Computed values

At the r2SCAN shifted to the HSE06 gap level, Ba3TiNb4O15 in P4bm shows a zero-frequency electronic refractive index of 2.18, an ion-clamped dielectric constant of 4.76, a real refractive index (589 nm) of 2.25, a birefringence in the long-wavelength limit of 0.005, a birefringence at 589 nm of 0.012 and an Abbe number (ν_d) of 23. In the lab, it shows a refractive index of 2.293 (at 589.3 nm, along c, 298 K).
According to r2SCAN+SOC, Cs3RbSb2F10 in Amm2 (remark: doubtful: it includes the strain energy of another functional's geometry) has an E_f of -2.83 eV per atom.
At the DFT-r2SCAN level, Ca2Pt4CuAl3 in P-4m2 shows a worst-axis resistivity scaling figure of merit ρ_0 × λ of 20.9 ×10⁻¹⁶ Ω m².
At the DFT-r2SCAN level, ordered Ba0.5Ca0.5Zn2 in Immm shows an imaginary part of the interband dielectric function at 0.5 eV of 91, an imaginary part of the interband dielectric function at 0.75 eV of 40, an imaginary part of the interband dielectric function at 1 eV of 31, an imaginary part of the interband dielectric function at 1.25 eV of 30, an imaginary part of the interband dielectric function at 1.5 eV of 20 and an imaginary part of the interband dielectric function at 2 eV of 7.9.
According to DFT-r2SCAN, Na4Ca2SiP4 in Cc has an electron effective mass perpendicular to the bc plane of 0.30 m_0, an electron effective mass m_e* along the b direction of 0.33 m_0 and an electron m* (∥ c) of 0.70 m_0.
At the B3LYP level, ordered Mg0.6Zn0.4O in I4/mmm (shear strain of +5.4% between the [001] and [100] directions) shows a theoretical minimum vertical band gap of 5.120 eV.
According to DFT-HSE06, a silicon substitutional on aluminum in amorphous lanthanum-aluminum-oxygen (20 at.% La, 20 at.% Al and 60 at.% O) (remark: this method missed its lab check; a learned potential made the glass) has a standard deviation over sites of the vertical charge transition level above the VBM, charge -1 to 0 of 0.39 eV.
According to DFT-HSE06, NiPt3 in Cmmm has a theoretical band-gap energy of 0.00 eV.
At the r2SCAN+U level, Mn2TiV3(PO4)6 in P1 shows an occupation n_3d per Mn atom of 5.1, a VBM-referenced center of mass of the occupied Mn 3d partial DOS of -3.26 eV, an occupation n_3d per Ti atom of 1.9, a VBM-referenced center of mass of the occupied Ti 3d partial DOS of -5.79 eV, an occupation n_3d per V atom of 3.0 and a VBM-referenced center of mass of the occupied V 3d partial DOS of -3.11 eV.
At the DFT-r2SCAN level, MgNiAl3 in P4/mmm shows a spin polarization of the current (negative for minority spin) of 0.00 %, a ħω_p (minimum over directions) of 3.99 eV, a ħω_p (largest principal component) of 7.90 eV, a ρλ product of 9.9 10⁻¹⁶ Ω m², a best-axis resistivity scaling figure of merit ρ_0 × λ of 7.6 10⁻¹⁶ Ω m² and a ρ_0λ along the worst transport axis of 24.3 10⁻¹⁶ Ω m².
According to r2SCAN with HSE06 band edges, interstitial oxygen in Sr2Zr3O8 in C2/m (growth conditions giving the lowest defect formation energy) (remark: further charges may be stable) has a formation energy at the VBM for charge state 0 of 1.79 eV and a formation energy at the VBM for charge state -2 of 6.89 eV.
According to DFT-HSE06, ordered Mg0.5Zn0.5Cl2 in P2/m has a theoretical band-gap energy of 5.94 eV.
At the DFT-r2SCAN level, Hf2CuAl3 in P63/mmc shows a bare intraband plasma frequency ħω_p of 3.38 eV, a minimum unscreened plasma energy over polarizations of 2.92 eV, a lowest plasmon energy of 17.80 eV, a fraction of incident sunlight absorbed by an opaque specimen of 44 %, a VLT (10 nm film) of 21 % and a hyperbolic bandwidth of 0.00 eV.
At the DFT-r2SCAN level, SrZn(SeO4)2 in R-3 shows a Frohlich constant for electrons of 3.15, an e⁻ polaron binding energy of 126 meV, a polaron mass for electrons of 0.92 m_0 and an effective longitudinal optical phonon frequency of 38 meV.
At the r2SCAN+rVV10 with HSE06 band edges level, a gallium substitutional on tin in Sn(IO3)4 in P-1 shows a ZPL energy for electron capture by the 0 charge state of 3.42 eV, a structural relaxation energy after a defect of charge 0 captures an electron of 1.31 eV, a mean phonon energy of the q → q − 1 electron-capture transition with q = 0 of 46 meV, a lower bound on the electron–phonon coupling strength (Huang–Rhys S) for electron capture at defect charge 0 of 28.4, a configuration-coordinate crossing-point barrier for electron capture by the 0 charge state of 0.85 eV and a free-to-bound emission peak (radiative electron capture, initial q = 0) of 2.11 eV.
According to r2SCAN+U, TiTa3O6 in R-3 has a single-crystal elastic constant C11 of 273 GPa, a single-crystal elastic constant C12 of 112 GPa, a single-crystal elastic constant C13 of 122 GPa, a single-crystal elastic constant C33 of 285 GPa, a single-crystal elastic constant C44 of 103 GPa and a single-crystal elastic constant C14 of 28.4 GPa.
According to TPSS, beta-cristobalite SiO2 in I-42d has a cell volume per atom of 16.0 Å^3/atom. In experiments on SiO2 (P3221), the volume is 12.58 Å³/atom (298 K, diffraction).
According to DFT (LDA), a 2D sheet of AsSeCl in P63mc (number of layers: 5) has a cleavage energy E_cl of 0.35 J m⁻².
According to DFT-r2SCAN, Rh2O3(II)-type In2O3 (uniaxial strain ∥ [010]: -1.5%) has a static relative permittivity of 13.5.
At the DFT-r2SCAN level, In2Si2O7 in Fd-3m shows a specific heat c at T = 300 K of 0.475 J/(g K).
At the r2SCAN shifted to the HSE06 gap level, BiAsO3 in P21/c shows a refractive index along the b axis at 589 nm of 2.27, a RI at 589 nm (23° from the c axis) of 2.30 and a refractive index at 589 nm for light polarized at 56° to a of 2.33.
According to DFT-r2SCAN, La11Co5In in C2/m has a La 5d partial density of states at the Fermi level per eV per La atom of 0.68, a La 4f partial density of states at the Fermi level per eV per La atom of 0.072, a Co 3d partial density of states at the Fermi level per eV per Co atom of 0.35, an In 5s partial density of states at the Fermi level per eV per In atom of 0.017 and an In 5p partial density of states at the Fermi level per eV per In atom of 0.80.
At the DFT-r2SCAN level, La2Cu4AuGa3 in P-4m2 shows a C_abs/V of a small sphere in water (400–700 nm) of 25 μm²/μm³ and a C_abs/V of a small sphere in water (700–1350 nm) of 5.0 μm²/μm³.
According to r2SCAN+rVV10, hexagonal GaN(10-10) deposited on HfO2(001) (Pbca), lattice match 2 has a work of separation per unit area of 1.71 J m⁻², a shortest nearest-neighbour distance across the interface of 1.90 angstrom and an interface dipole potential step ΔV of -0.326 eV.
According to DFT-r2SCAN, Co3Pd in Pm-3m has a calculated density of 9.79 g cm⁻³.
According to r2SCAN+rVV10 with HSE06 band edges, ML GaTe/AuIn2(111) (remark: this method failed a lab check: a barrier's change between two contacts, against spectra) has an n-type Schottky barrier height of 0.567 eV and a p-type Schottky barrier height of 1.556 eV.
At the DFT-HSE06 level, KCaBiCl6 in P-31c shows a theoretical band-gap energy of 5.19 eV.
At the r2SCAN+rVV10 level, KNpPuCl6 in P-31c shows a distance to the convex hull of 93 meV per atom, an atomization energy per atom of 4.28 eV per atom, a calculated density of 4.18 g cm⁻³ and a heat of formation with spin-orbit effects included of -2.285 eV per atom.
According to DFT-r2SCAN, GdCrB4 in Pbam has a magnitude of the Cr quadrupole coupling constant of 9.06 MHz and a maximum chromium nuclear quadrupole resonance (NQR) frequency of 4.68 MHz.
According to DFT-HSE06, InGa3AlP5 in Imm2 has a theoretical band-gap energy of 2.12 eV.
At the r2SCAN+rVV10 level, KCr5Te8 in C2/m shows a single-crystal elastic constant C44 of 23.0 GPa, a single-crystal elastic constant C55 of 21.6 GPa, a single-crystal elastic constant C66 of 21.7 GPa, a single-crystal elastic constant C15 of 4.7 GPa, a single-crystal elastic constant C25 of 3.5 GPa and a single-crystal elastic constant C35 of 6.3 GPa.
According to DFT-r2SCAN, ScWN3 in P21/m has an average phonon frequency of the Sc atoms of 265 cm^-1, an average phonon frequency of the W atoms of 189 cm^-1 and an average phonon frequency of the N atoms of 544 cm^-1.